Within DFT (PBE), Ag2Se (space group #221) is found to have a V/N of 80.7 Å³/atom. Experimentally, Ag2Se (P212121) has a volume of 19.80 Å³/atom (diffraction).
Within r2SCAN meta-GGA, Li2PdTl (space group #216) is found to have a V/N of 16.6 Å³/atom.
KH (space group Fm-3m) was studied in DFT (PBEsol), where its V/N equals 22.0 Å³/atom. In the lab, it shows a volume of 23.15 Å³/atom (diffraction).
TlBiS2 (space group #166) was studied in PET-OMAD-S (machine-learned potential), where its V/N equals 26.1 Å³/atom. As measured, it has a volume of 26.59 Å³/atom (295 K, diffraction).
Within r²SCAN+rVV10, ThSb (space group #221) is found to have a V/N of 28.7 Å³/atom. As measured, ThSb (Fm-3m) has a volume of 31.52 Å³/atom (diffraction).
Within HSE06 hybrid DFT, LiLaTa2O7 (space group I-4m2) is found to have a V/N of 13.6 Å³/atom.
Within r2SCAN meta-GGA, K3Au5Cd2 (space group #65) is found to have a V/N of 28.1 Å³/atom.
ordered Ta0.25Nb0.75 (space group #123) was studied in PET-OMat-S (machine-learned potential), where its V/N equals 18.3 Å³/atom.